First-principles data

compound; space group; case; functional; remark; top zone-centre optical mode [cm^-1]; measured
orthorhombic SiO2; Imma; -; r2SCAN; "has imaginary modes; without LO-TO splitting"; 1278; SiO2 (rutile (stishovite), P42/mnm): highest zone-centre phonon 967 cm⁻¹ (Raman scattering)
cubic SrTiO3; Pm-3m; +2.4% biaxial strain parallel to (111); r2SCAN; without LO-TO splitting; 512; unstrained SrTiO3 (cubic perovskite, Pm-3m): highest zone-centre phonon 546.1 cm⁻¹ (single crystal, 300 K, FTIR reflectivity)